DFT results

crystal & symmetry & system & experimental value & method & remark & result \\
\hline
Bi2CaO3S & Cm, monoclinic & - & - & PBEsol & - & bulk modulus B_0 29 GPa \\
O5Sr2Zn3 & Immm, orthorhombic & - & - & r2SCAN with spin–orbit coupling & The undoped crystal's own electrons and holes change the coefficient by 10 μV/K or more up to 10¹⁸ per cm³ at 900 K, and the second set's often at heavier doping and lower temperature too. Those values hang on the gap, and on giving electrons and holes the same relaxation time. r2SCAN usually makes a gap too narrow. HSE06 gives these bands a gap of 2.01 eV & thermopower S (undoped, a direction, 600 K) -776 μV K⁻¹; thermopower S (undoped, a direction, 900 K) -549 μV K⁻¹; S_b (undoped, 600 K) -57 μV K⁻¹; S_b (undoped, 900 K) -21 μV K⁻¹; S_c (undoped, 600 K) -843 μV K⁻¹; S_c (undoped, 900 K) -578 μV K⁻¹ \\
Cu13MoS16Si3 & P-43n, cubic & - & - & r2SCAN & - & Cu-3d N(E_F) per eV per Cu atom 0.46; Mo-4d N(E_F) per eV per Mo atom 0.25; Si-3p N(E_F) per eV per Si atom 0.033; S-3p N(E_F) per eV per S atom 0.34 \\
Fe3Rh3V2 & Pmmm, orthorhombic & - & - & r2SCAN & - & unscreened Drude ħω_p 4.15 eV; lowest bare plasma energy over all polarisations 3.77 eV; lowest plasmon energy 10.77 eV; solar absorptance of an opaque sample 37 %; fraction of daylight transmitted by a 10-nm-thick film 9 %; width of the hyperbolic region 0.00 eV \\
AsAuO3 & C2/m, monoclinic & - & - & r2SCAN with spin–orbit coupling & The undoped crystal's own electrons and holes change the coefficient by 10 μV/K or more up to 10²⁰ per cm³ at 300 K, up to 10²⁰ at 600 K and up to 10²¹ at 900 K, and the second set's often at heavier doping and lower temperature too. Those values, of which some even have their sign reversed, hang on the overlap, and on giving electrons and holes the same relaxation time. r2SCAN can close a real gap. HSE06 gives these bands a gap of 0.30 eV & relaxation-time-normalized electrical conductivity of the undoped crystal along its most conductive axis at 300 K 8.3 ×10¹⁸ per Ω m s; relaxation-time-normalized electrical conductivity of the undoped crystal along its most conductive axis at 600 K 15 ×10¹⁸ per Ω m s; relaxation-time-normalized electrical conductivity of the undoped crystal along its most conductive axis at 900 K 21 ×10¹⁸ per Ω m s; second-largest principal value of intrinsic σ/τ at 300 K 4.4 ×10¹⁸ per Ω m s; second-largest principal value of intrinsic σ/τ at 600 K 8.0 ×10¹⁸ per Ω m s; second-largest principal value of intrinsic σ/τ at 900 K 11 ×10¹⁸ per Ω m s \\
Fe7Ga3 & C2/m, monoclinic & - & - & r2SCAN & - & density 8.06 g/cc; ΔE vs. competing phases 18 meV/atom; atomization energy per atom 4.22 eV/atom; DOS at E_F 0.42 per eV per atom \\
TaSiAs & P4/nmm & - & - & PBEsol with spin–orbit coupling & - & temperature coefficient of resistance (TCR) at 300 K 0.38 % per K; resistivity ρ at T = 77 K 7.1 μΩ·cm; resistivity of a 8 nm nanowire along the most favorable of the three axes at 300 K 85 μΩ·cm; current-weighted MFP at 300 K 8.6 nm; Drude relaxation time at 300 K 19 fs; electronic thermal conductivity LσT at 300 K (Wiedemann–Franz) 14 W/(m K) \\
Sc2HfSe4 & Cmmm & on the lattice of Sc2HfS4 & - & r2SCAN & - & lowest Γ-point phonon frequency excluding acoustic modes (imaginary reported as negative) 87.21 1/cm \\
Y3MgAl8 & P3m1 & - & - & r2SCAN & - & plasma energy ħω_p 3.54 eV; root-mean-square Fermi velocity 4.19 ×10⁵ m/s; λ × ρ_0 17.7 ×10⁻¹⁶ Ω m²; smallest principal plasma frequency 3.23 eV; maximum Drude plasma frequency 4.10 eV; product of resistivity and electron mean free path along the most favourable axis 13.6 ×10⁻¹⁶ Ω m² \\
Co3I7Te & P1, triclinic & - & - & r2SCAN+U+rVV10 & - & formation enthalpy -0.1 eV/atom \\
Sb3Te & Pmm2, orthorhombic & - & - & r2SCAN+rVV10 & - & bulk resistivity times mean free path along the axis where the product is largest 13.6 ×10⁻¹⁶ Ω m² \\
Ni5Si3 & C2/c, monoclinic & - & - & r2SCAN & - & computed band gap 0.0 eV \\
AuCa3Ni & C2/m, monoclinic & - & - & r2SCAN & - & nickel electric field gradient (V_zz) 1.71 ×10²¹ V/m²; asymmetry parameter of the electric field gradient at Ni 0.61; magnitude of C_Q(Ni) 6.69 MHz; highest NQR transition frequency for Ni 3.55 MHz \\
C2H7GdO8S & P-1 & (001) surface, ending in H over H, from the bulk band edges & - & HSE06 & - & conduction band minimum below the vacuum level 1.1 eV \\
GeIr & P63/mmc, hexagonal & - & - & r2SCAN & - & bulk resistivity times mean free path along the axis where the product is largest 12.7 ×10⁻¹⁶ Ω m² \\
AlBBaF2O3 & P-62c, hexagonal & temperature: 300 & - & HSE06 & - & lattice contribution to the thermal conductivity at 300 K, maximum over all directions (Boltzmann transport, HSE06) 2.44 W/(m K); mean lattice contribution to the thermal conductivity at 300 K with all elements monoisotopic (Boltzmann equation, HSE06) 2.24 W/(m K); four-phonon scattering fraction for heat-carrying phonons at 300 K (BTE, HSE06) 19.4 %; Λ_50 at 300 K (phonon BTE, HSE06) 7.5 nm; lattice contribution to the a-axis thermal conductivity at 300 K (HSE06 + BTE) 2.44 W/(m K); κ_lat along the b axis at 300 K from the phonon Boltzmann equation in HSE06 2.44 W/(m K) \\
Si2N2O & Cmc21 & vacancy of O next to a vacancy of O & - & HSE06 & shallow levels aren't counted & lowest stable charge state -2 e \\
As2NaRb5 & P63/mmc, hexagonal & - & - & r2SCAN+rVV10 shifted to the HSE06 gap & - & real part of the refractive index at 589 nm with the electric field perpendicular to c 2.54; real part of the refractive index for E ∥ c at 589 nm 2.40 \\
FNdTe & P4/nmm, tetragonal & - & a = 4.487, c = 7.345 Å (PbFCl type) & PBEsol & - & density 7.503 g/cc; mean NN distance 2.751 angstrom; lattice constant a 4.147 angstrom; length of lattice vector c 7.486 angstrom; Nd-site bond length averaged over the 4 nearest neighbours 2.531 angstrom \\
La2O2S & P63/mmc, hexagonal & - & La2O2S (P-3m1): volume = 19.70 Å³/atom (diffraction) & r2SCAN & - & cell volume per atom 20 Å^3/atom \\
CdFe2Ti & P4/mmm, tetragonal & - & - & r2SCAN & doubtful: it relaxed to a cell whose proportions differ from the given one's by over 8% & computed band gap 0.0 eV \\
BaCu2O2 & I41/amd & - & - & r2SCAN & - & shear modulus μ 22.7 GPa; modulus of elasticity in tension 61.9 GPa; Poisson ratio (ν) 0.36; density 5.98 g/cc; B 72.7 GPa; universal anisotropy factor A_U 0.65 \\
Al3CrSc2 & R-3m, rhombohedral & - & - & r2SCAN & - & minimum Cr–Al interatomic distance 2.64 angstrom; minimum Sc–Al interatomic distance 3.08 angstrom \\
Ag6Ga4Sr & P-6m2, hexagonal & - & - & r2SCAN & - & electronic DOS at the Fermi energy 0.36 per eV per atom \\